Computed values

| compound | symmetry | system | method | remark | result |
|---|---|---|---|---|---|
| Sr2LaAlO5 | Pbcm | - | an estimate of Ce³⁺'s light (PBEsol ΔSCF and a learned potential's force constants) | - | estimated Stokes shift of the Ce³⁺ emission 0.23 eV; estimated PL linewidth of each Ce(III) doublet component at T = 300 K 196 meV |
| Cs3PaNp2Se6 | C2/m | - | r²SCAN+rVV10 | - | ΔEf -1.72 eV atom⁻¹ |
| Cd2HgSTe2 | I-4m2 | Cd_Te[0], 30-atom cell, from the pure elements | TM | doubtful: it includes the strain energy of another functional's geometry | defect formation energy 2.10 eV |
| K2CuTaSe4 | Fddd | - | r²SCAN+rVV10 | - | root-mean-square displacement of tantalum atoms along a at 298 K 0.096 Å; Ta rms displacement from equilibrium along b, ⟨u_b²⟩^(1/2), at 298 K 0.120 Å; rms displacement of Ta along c at 298 K 0.118 Å; root-mean-square displacement of selenium atoms along a at 298 K 0.129 Å; Se rms displacement from equilibrium along b, ⟨u_b²⟩^(1/2), at 298 K 0.157 Å; rms displacement of Se along c at 298 K 0.154 Å |
| RbNa2BO3 | Pmmn | F_O, site 2b at 0.25 0.75 0.96, in the growth that favours it most | r²SCAN with HSE06 band edges | - | defect formation energy of the +1 charge state for EF at the valence band edge -1.59 eV; defect formation energy of the 0 charge state for EF at the valence band edge 2.40 eV; defect formation energy of the -1 charge state for EF at the valence band edge 6.96 eV |
| Ag3Au | I4/mmm | - | r²SCAN | - | DOS at EF with SOC 0.25 per eV per atom |
| Zr2PtGa | P21/m | - | r²SCAN | - | worst-axis ρ0λ 20.2 ×10⁻¹⁶ Ω m² |
| ErAu–3C-SiC(001) interface | - | - | r²SCAN with HSE06 band edges | this method failed its lab check; 4f levels left out | electron injection barrier 0.37 eV; hole injection barrier 1.85 eV |